Computed values

r²SCAN predicts that orthorhombic Sr2MnS3 in Pnma has a shear modulus of 29.6 GPa, an E of 74.5 GPa, a Poisson's ratio of 0.26, a ρ of 3.75 g cm⁻³, an incompressibility K of 51.0 GPa and a universal elastic anisotropy (AU) of 0.15.
r²SCAN gives tetragonal YSc4In15 in P4/mmm a shear modulus of 25.2 GPa, an E of 66.8 GPa, a Poisson's ratio of 0.32, a ρ of 7.17 g cm⁻³, an incompressibility K of 63.5 GPa and a universal elastic anisotropy (AU) of 0.05.
r²SCAN predicts that SrPdGe in P213 has a shear modulus of 17.9 GPa, an E of 49.4 GPa, a Poisson's ratio of 0.38, a ρ of 6.06 g cm⁻³, an incompressibility K of 67.9 GPa and a universal elastic anisotropy (AU) of 1.4.
r²SCAN predicts that c-BAs has a shear modulus of 137 GPa, an E of 310 GPa, a Poisson's ratio of 0.13, a ρ of 5.20 g cm⁻³, an incompressibility K of 141 GPa and a universal elastic anisotropy (AU) of 0.14. In the lab, it shows a shear modulus of 128 GPa (cubic), a Young's modulus of 388 GPa (cubic, single crystal), a Poisson's ratio of 0.22 (cubic), a density of 5.22 g/cm³ and a bulk modulus of 148 GPa (zinc blende).
r²SCAN predicts that rhombohedral GaAlO3 in R32 has a shear modulus of 129 GPa and an E of 330 GPa.
r²SCAN gives tetragonal TbFe4Al8 in I4/mmm a shear modulus of 89.0 GPa, an E of 214 GPa, a Poisson's ratio of 0.20, a ρ of 5.23 g cm⁻³, an incompressibility K of 119 GPa and a universal elastic anisotropy (AU) of 0.28.
r²SCAN gives orthorhombic MgZrNi in Cmcm a shear modulus of 40.9 GPa, an E of 104 GPa, a Poisson's ratio of 0.27, a ρ of 5.21 g cm⁻³, an incompressibility K of 75.1 GPa and a universal elastic anisotropy (AU) of 1.9.
r²SCAN gives orthorhombic HfNb2Ga in Cmcm a shear modulus of 58.7 GPa, an E of 156 GPa, a Poisson's ratio of 0.33, a ρ of 9.82 g cm⁻³, an incompressibility K of 150 GPa and a universal elastic anisotropy (AU) of 0.82.